When C$_{17}$H$_{14}$ClCuN$_5$O$_2$ [P-1, triclinic] is calculated with r²SCAN+rVV10, the formation energy is -0.1 eV/atom.
We ran r²SCAN+U+rVV10 on VO(HPO$_4$)·2H$_2$O [P2$_1$/c, monoclinic] and found that its Néel point is 1.6 K, its T$_{MF}$ is 6.4 K, its T$_{CW}$ is 0.58 K, its total magnon bandwidth W$_{mag}$ is 4.5 meV and its highest magnon speed is 0.79 km s⁻¹.
When NH$_4$CH$_2$O$_2$N [Ibam, orthorhombic] is calculated with r²SCAN+rVV10, the V$_{zz}$ at the C nucleus is 3.07 ×10²¹ V/m² and the η$_Q$(C) is 0.09.
We ran r2SCAN on Zn(NO3)2 [Pa-3] and found that its absolute value of the nuclear quadrupole coupling constant of nitrogen is 0.408 MHz, its highest ν$_{NQR}$(N) is 0.306 MHz, its V$_{zz}$ at the O nucleus is 21.6 ×10²¹ V/m², its η$_Q$(O) is 0.63, its absolute value of the nuclear quadrupole coupling constant of oxygen is 13.4 MHz and its highest ν$_{NQR}$(O) is 3.76 MHz.
We ran r²SCAN+rVV10 on Ga$_3$RuZr$_2$ [P6$_3$/mmc, hexagonal] and found that its magnetic moment is 0.1 μB per atom.
We ran r2SCAN on PdCo$_7$ [P-6m2, hexagonal] and found that its density ρ is 9.54 g/cc, its cohesive energy is 4.59 eV/atom and its Fermi-level density of states is 0.84 per eV per atom.
When a lanthanum substitutional on strontium (LaSr) in Ca$_2$SrTe$_3$ [Immm, orthorhombic] (defect formation energy minimized over growth conditions) is calculated with r²SCAN+rVV10 with HSE06 band edges (remark: further charges may be stable), the formation energy (charge +1, Fermi level at VBM) is -1.73 eV.
When Rh3PtGe2 [Pmc21] is calculated with r2SCAN, the DOS(E$_F$) (with SOC) is 0.65 per eV per atom.
We ran HSE06 + SOC on electron carriers in ramsdellite titanium dioxide [Pnma, orthorhombic] and found that its peak relaxation-time-normalized power factor at 300 K is 16 ×10¹⁰ W/(m K² s), its peak relaxation-time-normalized power factor at 600 K is 38 ×10¹⁰ W/(m K² s) and its peak relaxation-time-normalized power factor at 900 K is 50 ×10¹⁰ W/(m K² s).
We ran r2SCAN on La3Cu3Au [Imm2] and found that its magnetization is 0.038 T and its spin polarization at E$_F$ is -14 %.
When Pnma TiSi(001) on P21/c LaTaO4(011) is calculated with r²SCAN+rVV10 with HSE06 band edges (remark: this method failed a lab check: a barrier's change between two metals on one substrate), the electron barrier height is 0.95 eV and the hole barrier height is 4.05 eV.
When a complex of a magnesium substitutional on hafnium and an aluminum substitutional on hafnium (MgHf–AlHf) in ordered Hf$_{0.5}$Zr$_{0.5}$O$_2$ [Pc, monoclinic] (ordered alloy) is calculated with r2SCAN (remark: the host may rearrange around Al_Hf–Mg_Hf(-1)), the metastable charge-state transition level (−/2−) referenced to the VBM is 1.04 eV.
In experiments on Ga0.75Al0.25N (alloy, P63mc), the band gap is 3.95 eV (film, 106 nm, 300 K, spectroscopic ellipsometry). When ordered Ga$_{0.75}$Al$_{0.25}$N [P3m1, trigonal] ((0001) in-plane biaxial strain of +2.4%, no out-of-plane cell relaxation) is calculated with r2SCAN, the theoretical smallest direct gap is 2.466 eV.
We ran r2SCAN on HfCo$_2$Si [Cmcm, orthorhombic] and found that its largest spin magnetic moment in an atom-centered sphere is 1.24 Bohr magnetons and its ΔE (lowest non-altermagnetic order minus lowest altermagnetic order) is -70 meV per magnetic atom.
When Ni$_2$Zr$_5$Sb [I4/mcm, tetragonal] is calculated with r2SCAN, the V$_{zz}$ at the Ni nucleus is -3.59 ×10²¹ V/m², the η$_Q$(Ni) is 0.53, the absolute value of the nuclear quadrupole coupling constant of nickel is 14.1 MHz, the highest ν$_{NQR}$(Ni) is 7.36 MHz, the V$_{zz}$ at the Sb nucleus is 2.91 ×10²¹ V/m² and the η$_Q$(Sb) is 0.00.
We ran r²SCAN+U on ZrAlMnO$_5$ [P2$_1$/c, monoclinic] and found that its magnetic moment is 0.0 μB per atom.